Computed values

At the PBEsol level, RbYS2 (space group R-3m) (+1.6% biaxial strain in the (0001) plane, other dimensions held) shows a calculated band gap of 2.3 eV. Experimentally, RbYS2 (R-3m) has a band gap of 4.04 eV (doped, band edge in photoluminescence excitation).
According to PBE, I (space group P41212) has a density of 4.07 g/cm³, an energy above competing phases of -11 meV/atom and a cohesive energy of 1.32 eV/atom. As measured, I (Cmce) has a cohesive energy of 1.11 eV per atom (0 K). As measured, I2 (rhombic, Cmce) has a density of 4.93 g/cm³.
According to HSE06 (with r²SCAN's spin-orbit coupling added), Ge2As2Se5 (space group P-3m1) (gap: HSE06, wavelength: 589, thickness: 500) has a calculated band gap with spin-orbit coupling of 0.64 eV and a calculated excess of the least direct gap over the band gap with spin-orbit coupling of 0.00 eV.
According to r²SCAN, LiMgIn (space group P3m1) has a formation energy of -0.2 eV per atom.
According to r²SCAN+rVV10, Y3Al (space group Pm-3m) has a calculated band gap of 0.0 eV.
According to G0W0@r²SCAN, Cs2HBr (space group P4/mmm) has a calculated excess of the least direct gap over the band gap by G0W0, before the exciton of 0.41 eV.
According to PBE, CrTiWN3 (space group P3m1) (remark: doubtful) has a density of states within about 0.4 eV of the Fermi level of 0.760 states/eV per atom.
According to PBEsol, GaBAs2 (space group P-4m2) (+1.2% biaxial strain in the (001) plane) has a shear modulus (Hill average) of 65.51 GPa, a Young's modulus (Hill average) of 158.4 GPa, an elastic constant C11 of 179.8 GPa, an elastic constant C12 of 26.77 GPa and an elastic constant C13 of 58.73 GPa.